Crystal & Space group & System & Functional & Cell volume per atom [Å³ per atom] & expt. \\
\hline
F6WY & Fm-3m & ε_biax = +0.5% in the (001) plane & r2SCAN & 18.9 & - \\
Bi2MgO6 & P-31m & - & HSE06 & 12.8 & - \\
Br6CrTi & C2/c & - & r2SCAN+U+rVV10 & 27.8 & - \\
Sr7PdGa16Te16Se16 & C2 & - & HSEsol & 29.1 & - \\
MgMnCu4 & F-43m & - & r2SCAN & 13.5 & - \\
FeAuF6 & R-3 & - & r2SCAN & 13.6 & - \\
Co8Pt3 & C2/m & - & r2SCAN & 12.2 & - \\
NaO9Sr2Ta3 & P-3m1 & - & r2SCAN & 12.8 & - \\
GdLuO3 & Pnma & - & r2SCAN & 13.8 & - \\
Cd17Br32 & R-3m & - & r2SCAN+rVV10 & 28.8 & - \\
Ag3Co3Mo2 & Amm2 & ε_[010] = -3%, uniaxial & EAM (force field) & 14.8 & - \\
GaNi5Ti4 & P4/mmm & - & PET-OMat-S (machine-learned potential) & 13.4 & - \\
Al3As2N & I-4m2 & ε_biax = +1.5% in the (001) plane & r2SCAN & 17.9 & - \\
B2 NiMn & Pm-3m & -0.5% biaxial strain in the (001) plane & MEAM (force field) & 11.8 & unstrained NiMn (Pm-3m): volume 13.23 Å³/atom (diffraction) \\
orthorhombic perovskite bismuth indate & Pna21 & - & r2SCAN+D4 & 14.0 & volume 13.99 Å³/atom (diffraction) \\
Cl12Cs2Mn3Y & R-3m & - & r2SCAN+U+rVV10 & 30.5 & - \\